DFT results

Ca3In2Br8 (space group C2/m) was studied in r2SCAN+rVV10, where its minimum Ca–Br interatomic distance equals 2.85 angstrom and its minimum In–Br interatomic distance equals 3.18 angstrom.
VPO₄ (space group Pnma, orthorhombic) was studied in r2SCAN+U, where its minimum P–O interatomic distance equals 1.51 angstrom and its minimum V–O interatomic distance equals 1.92 angstrom.
Dy₂Te₄SO₁₄ (space group P1̄, triclinic) was studied in DFT (r2SCAN) (remark: 4f levels left out), where its E above hull equals 0.0 meV atom⁻¹, its density equals 5.99 g/cc and its formation enthalpy with spin-orbit coupling equals -1.919 eV per atom.
Within r2SCAN+U, NiNpMoO6 (space group P-31c) is found to have a μ0M of 0.11 T.
Within DFT (r2SCAN), CaCuSb (space group P63/mmc) is found to have a mean atomic volume of 23.3 Å3/atom. Measurements on it find a volume of 23.29 Å³/atom (diffraction).
Within DFT (r2SCAN), FeIr₃ (space group Pm3̄m, cubic) is found to have a density of states within about 0.4 eV of the Fermi energy of 0.860 states/eV per atom and a spin polarization near the Fermi level of 23.40 %.
Zn₃Ta₂O₈ (space group C2/c, monoclinic) (calculated at 300 K) was studied in DFT (r2SCAN), where its lattice contribution to the thermal conductivity equals 5.6 W/(m·K), its monoisotopic lattice thermal conductivity equals 5.6 W/(m·K), its lattice thermal conductivity at a grain size of 100 nm equals 3.0 W/(m·K), its phonon thermal diffusivity equals 2.2 mm²/s, its constant-volume volumetric heat capacity ρc_v equals 2.59 MJ/(m³ K) and its specific-heat-weighted anharmonic phonon linewidth in percent of frequency equals 2.1.
NbVMn₂ (space group Pmma, orthorhombic) was studied in DFT (r2SCAN), where its EFG tensor eigenvalue Vzz for Nb equals 1.05 ×10²¹ V/m², its η of the EFG at Nb equals 0.44, its modulus of the niobium nuclear quadrupole coupling e²Qq/h equals 8.15 MHz, its highest zero-field quadrupole resonance frequency of the Nb nuclei equals 1.34 MHz, its EFG tensor eigenvalue Vzz for V equals 0.40 ×10²¹ V/m² and its η of the EFG at V equals 0.13.